As measured, unstrained Au3Cu (Pm-3m) has a volume of 15.76 Å³/atom (diffraction). EAM (force field) gives L12-ordered Au3Cu (ε_biax = -1% in the (110) plane) a cell volume per atom of 15 Å³/atom.
DFT (r2SCAN) gives ordered BeSe0.5S0.5 (#122) an effective LO phonon energy ħω_LO of 77 meV.
DFT (r2SCAN) gives Mg2HfSnO6 (#146) a m* of holes parallel to the (001) plane of 5.1 m₀ and an effective hole mass along the crystallographic c axis of 3.8 m₀.
HSE06+SOC predicts that chalcopyrite BeSiP2 has an undoped conductivity σ divided by scattering time τ at 900 K of 0.00014 ×10¹⁸ per Ω m s.
DFT (r2SCAN) predicts that the (010) surface of GaV2O5 (P-1) (ending in 2 O over 2 O and GaVO2) has a tensile surface stress τ averaged over in-plane directions of 3.1 N/m.
DFT (r2SCAN) predicts that SrZnAs2 (#62) has a 3d-projected electron count per Zn site in the occupied bands of 10, a normalized first moment of the occupied Zn 3d projected density of states about E_F of -7.95 eV, a 4s-projected electron count per As site in the occupied bands of 1.8, a normalized first moment of the occupied As 4s projected density of states about E_F of -10.86 eV, a 4p-projected electron count per As site in the occupied bands of 4.3 and a normalized first moment of the occupied As 4p projected density of states about E_F of -2.86 eV.
DFT (r2SCAN) predicts that CuHgPuO5 (C2/c) has an average electron effective mass of 3.20 m₀.
r2SCAN+SOC predicts that Rh3InPbS2 (#166) (remark: The undoped crystal's own electrons and holes change the coefficient by 10 μV/K or more up to 10²¹ per cm³ at 300 K, up to 10²¹ at 600 K and up to 10²¹ at 900 K, and the second set's often at heavier doping and lower temperature too. Those values, of which some even have their sign reversed, hang on the overlap, and on giving electrons and holes the same relaxation time. r2SCAN can close a real gap. HSE06 gives these bands no gap) has a Seebeck tensor component S_aa at room temperature without doping of -24 uV/K, a Seebeck tensor component S_aa at 600 K without doping of -28 uV/K, a Seebeck tensor component S_aa at 900 K without doping of -24 uV/K, an intrinsic Seebeck coefficient along the c axis at room temperature of 25 uV/K, an intrinsic Seebeck coefficient along the c axis at 600 K of 53 uV/K and an intrinsic Seebeck coefficient along the c axis at 900 K of 72 uV/K.
Experimentally, SnO2 (P42/mnm) has a formation enthalpy of -577.6 kJ/mol (298 K). MACE-MPA-0 (machine-learned potential) predicts that tin(IV) oxide (#227) has a heat of formation of -1.6 eV atom⁻¹.
r2SCAN with HSE06 band edges gives interstitial Ge in MgGeAs2 (I-42d) (remark: further charges may be stable) a zero-phonon line energy E_ZPL for capture of an electron by the defect with charge +2 of 0.76 eV, an E_rel (e⁻ capture at q = +2) of 0.33 eV, a mean phonon energy of the q → q − 1 electron-capture transition with q = +2 of 12 meV, a lower-bound Huang-Rhys factor for capture of an electron by the defect with charge +2 of 27.3, a classical activation energy for non-radiative electron capture by a centre of charge +2 of 0.14 eV and an emission maximum assuming radiative electron capture by a center of charge +2 of 0.43 eV.
AM05 gives BaHfSe3 (#2) (remark: doubtful: the gap is so narrow that the bands may be inverted) a directionally averaged hole effective mass (harmonic mean) of 0.360 m₀.
PBEsol+DMFT at 600 K with a fixed double counting predicts that Ta2Al4C5 (#166) has a relative DMFT spectral weight of the magnetic ions at the poorer gap edge (taken as 0 for no gap or a gap set by a wide band) of 0.00 %.
r2SCAN+rVV10 predicts that C14H11N3S2 (#2) has a 3p-projected electron count per S site in the occupied bands of 4.1 and a band center ε_3p − E_VBM of occupied S states of -2.36 eV.
derived from HSE06, and from the study of self-trapping (r2SCAN, with the carrier's self-interaction removed), with any spin-orbit correction predicts that orthorhombic perovskite yttrium orthoscandate has a theoretical separation of the self-trapped hole level from the CBM (any SOC correction included in the gap) of 4.50 eV.
r2SCAN+rVV10 gives ordered Hg0.25Zn0.75Te(110) surface (#31) (outermost layer ZnTe, subsurface Te, from the bulk band edges) a surface ionisation energy of 5.2 eV.
hybrid DFT (HSE06) predicts that Sr3HfV2O9 (#5) has a maximum absolute site-projected moment within V spheres of 0.75 μ_B.
hybrid DFT (HSE06) gives CoMn7 (#225) (remark: doubtful) a heat of formation of 0.2 eV atom⁻¹.
DFT (r2SCAN) gives Nb3Fe8Ga (P3m1) a Bader volume averaged over Nb sites of 14.7 Å3, a Bader volume averaged over Fe sites of 12.7 Å3 and a Bader volume averaged over Ga sites of 14.8 Å3.
r2SCAN+SOC gives mobile electrons in ZnIn2Te2S2 (#1) a thermoelectric power at 900 K and a carrier density of 1e+18 cm⁻³ of -447 uV/K, a thermoelectric power at 900 K and a carrier density of 1e+19 cm⁻³ of -260 uV/K and a thermoelectric power at 900 K and a carrier density of 1e+20 cm⁻³ of -142 uV/K.
DFT (r2SCAN) predicts that a neutral Sn-on-Se antisite (next to 3 In and 1 Mg) in MgSnIn4Se8 (R3m) (28-atom cell) has a mean outward NN displacement Δr around the defect of 0.026 angstrom and a largest atomic shift in the host crystal of 0.299 angstrom.
DFT (r2SCAN) gives TlCd(NO2)3 (#146) a magnitude of the N quadrupole coupling constant of 5.35 MHz and a highest ν_NQR(N) of 4.40 MHz.
AM05 gives A15 trichromium silicide a net magnetic moment μ of 0.0 μB/atom.
r2SCAN+rVV10 gives Cs2SrPbBr6 (#123) a Bader volume averaged over Cs sites of 45.6 Å3, a Bader volume averaged over Sr sites of 18.3 Å3, a Bader volume averaged over Pb sites of 23.7 Å3 and a Bader volume averaged over Br sites of 45.2 Å3.
hybrid DFT (HSE06) predicts that AgTiF6 (#2) has a clamped-ion dielectric permittivity ε(∞) of 2.73, a real part of the refractive index of 1.65, a birefringence of 0.172, a reflectance R (hν < E_g) of 0.060 and an electronic polarizability of 9.66 Å³ per formula unit.
r2SCAN+rVV10 predicts that BaAgMgCl6 (C2) has an average electron effective mass of 12.00 m₀.
DFT (r2SCAN) predicts that the (110) surface of Na12MgZn12In4Ge16 (I-43m) (remark: perhaps lowered by a distortion) has a surface energy σ of 0.3 J/m2.
r2SCAN+rVV10 shifted to the HSE06 gap predicts that RbSn3Cl7 (#12) has a zero-frequency electronic refractive index of 2.16, a clamped-ion dielectric permittivity ε(∞) of 4.65, a real part of the complex refractive index at 589 nm of 2.28, a Δn (long-wavelength limit) of 0.136, a Δn at 589 nm of 0.189 and a ν_d of 12.
r2SCAN+rVV10 predicts that delta-germanium disulphide(101) surface (outermost layer S, subsurface S and Ge, from the bulk band edges) has a surface EA of 4.0 eV.
r2SCAN+U predicts that Cu5FeSc6O13 (#187) has a heat of formation of -2.7 eV atom⁻¹.
PBEsol+SOC gives Sr2MgAu4Al3 (P-4m2) an intrinsic resistivity at 300 K of 42 μΩ-cm.
r2SCAN+SOC gives dolomite-type BaSn(BO3)2 an energy separation of the spin-split valence bands of 0.00 meV, a k-linear spin-splitting coefficient of the valence band of 0.00 eV Å, a conduction-band spin splitting of 0.00 meV and a conduction-band spin-splitting constant α of 0.00 eV Å.
r2SCAN with HSE06's shift predicts that non-crystalline 49.1Ta2O5–26.3Al2O3–24.6SiO2 (mol%) (remark: a learned potential made the glass) has a theoretical band gap energy by the Tauc method of 4.83 eV and a RI at 633 nm of 1.914.